Simulation summary

- rutile ZnF2: r2SCAN constant-volume heat capacity (Cv, 50 K) 11.7 J/(mol K), constant-volume heat capacity (Cv, 100 K) 32.1 J/(mol K), constant-volume heat capacity (Cv, 200 K) 55.8 J/(mol K), constant-volume heat capacity (Cv, 298 K) 64.8 J/(mol K), constant-volume heat capacity (Cv, 600 K) 72.0 J/(mol K), constant-volume heat capacity (Cv, 1000 K) 73.8 J/(mol K) [measured: heat capacity 65.7 J/(mol K) (298.15 K, evaluated compilation)]
- delafossite LuAgO2 in R-3m: r2SCAN constant-volume heat capacity (Cv, 50 K) 27.2 J/(mol K), constant-volume heat capacity (Cv, 100 K) 45.6 J/(mol K), constant-volume heat capacity (Cv, 200 K) 70.4 J/(mol K), constant-volume heat capacity (Cv, 298 K) 83.2 J/(mol K), constant-volume heat capacity (Cv, 600 K) 94.8 J/(mol K), constant-volume heat capacity (Cv, 1000 K) 98.0 J/(mol K)
- InMnAg2S4 in I-4: r2SCAN constant-volume heat capacity (Cv, 50 K) 71.2 J/(mol K), constant-volume heat capacity (Cv, 100 K) 122.4 J/(mol K), constant-volume heat capacity (Cv, 200 K) 170.4 J/(mol K), constant-volume heat capacity (Cv, 298 K) 184.8 J/(mol K), constant-volume heat capacity (Cv, 600 K) 196.0 J/(mol K), constant-volume heat capacity (Cv, 1000 K) 198.4 J/(mol K)
- VBaOF4 in Fdd2: r2SCAN+U constant-volume heat capacity (Cv, 50 K) 36.4 J/(mol K), constant-volume heat capacity (Cv, 100 K) 78.4 J/(mol K), constant-volume heat capacity (Cv, 200 K) 124.6 J/(mol K), constant-volume heat capacity (Cv, 298 K) 144.9 J/(mol K), constant-volume heat capacity (Cv, 600 K) 165.2 J/(mol K), constant-volume heat capacity (Cv, 1000 K) 170.8 J/(mol K)
- TiCrYO5 in Pbam: r2SCAN+U constant-volume heat capacity (Cv, 50 K) 14.4 J/(mol K), constant-volume heat capacity (Cv, 100 K) 50.4 J/(mol K), constant-volume heat capacity (Cv, 200 K) 112.8 J/(mol K), constant-volume heat capacity (Cv, 298 K) 147.2 J/(mol K), constant-volume heat capacity (Cv, 600 K) 183.2 J/(mol K), constant-volume heat capacity (Cv, 1000 K) 193.6 J/(mol K)
- Au3La3Sb4 in I-43d: r2SCAN+rVV10 constant-volume heat capacity (Cv, 50 K) 131 J/(mol K), constant-volume heat capacity (Cv, 100 K) 207 J/(mol K), constant-volume heat capacity (Cv, 200 K) 237 J/(mol K), constant-volume heat capacity (Cv, 298 K) 244 J/(mol K), constant-volume heat capacity (Cv, 600 K) 248 J/(mol K), constant-volume heat capacity (Cv, 1000 K) 249 J/(mol K)
- Na3InCl6 in P-31c: r2SCAN+rVV10 constant-volume heat capacity (Cv, 50 K) 82 J/(mol K), constant-volume heat capacity (Cv, 100 K) 166 J/(mol K), constant-volume heat capacity (Cv, 200 K) 222 J/(mol K), constant-volume heat capacity (Cv, 298 K) 236 J/(mol K), constant-volume heat capacity (Cv, 600 K) 246 J/(mol K), constant-volume heat capacity (Cv, 1000 K) 248 J/(mol K)
- PdZnSrF6 in P312: r2SCAN constant-volume heat capacity (Cv, 50 K) 49.5 J/(mol K), constant-volume heat capacity (Cv, 100 K) 108.9 J/(mol K), constant-volume heat capacity (Cv, 200 K) 174.6 J/(mol K), constant-volume heat capacity (Cv, 298 K) 198.9 J/(mol K), constant-volume heat capacity (Cv, 600 K) 217.8 J/(mol K), constant-volume heat capacity (Cv, 1000 K) 222.3 J/(mol K)
- K2PdBrCl3 in Amm2: r2SCAN+rVV10 constant-volume heat capacity (Cv, 50 K) 70.0 J/(mol K), constant-volume heat capacity (Cv, 100 K) 123.2 J/(mol K), constant-volume heat capacity (Cv, 200 K) 156.8 J/(mol K), constant-volume heat capacity (Cv, 298 K) 165.9 J/(mol K), constant-volume heat capacity (Cv, 600 K) 172.2 J/(mol K), constant-volume heat capacity (Cv, 1000 K) 173.6 J/(mol K)
- SnPtS4 in P2/m: r2SCAN+rVV10 constant-volume heat capacity (Cv, 50 K) 25.8 J/(mol K), constant-volume heat capacity (Cv, 100 K) 66.6 J/(mol K), constant-volume heat capacity (Cv, 200 K) 115.8 J/(mol K), constant-volume heat capacity (Cv, 298 K) 132.6 J/(mol K), constant-volume heat capacity (Cv, 600 K) 145.2 J/(mol K), constant-volume heat capacity (Cv, 1000 K) 148.2 J/(mol K)
- RuSr3LiO6 in R-3c: r2SCAN constant-volume heat capacity (Cv, 50 K) 37 J/(mol K), constant-volume heat capacity (Cv, 100 K) 107 J/(mol K), constant-volume heat capacity (Cv, 200 K) 189 J/(mol K), constant-volume heat capacity (Cv, 298 K) 227 J/(mol K), constant-volume heat capacity (Cv, 600 K) 261 J/(mol K), constant-volume heat capacity (Cv, 1000 K) 270 J/(mol K)
- Sm4N2S3 in C2/m: r2SCAN constant-volume heat capacity (Cv, 50 K) 53.1 J/(mol K), constant-volume heat capacity (Cv, 100 K) 116.1 J/(mol K), constant-volume heat capacity (Cv, 200 K) 174.6 J/(mol K), constant-volume heat capacity (Cv, 298 K) 197.1 J/(mol K), constant-volume heat capacity (Cv, 600 K) 216.9 J/(mol K), constant-volume heat capacity (Cv, 1000 K) 221.4 J/(mol K)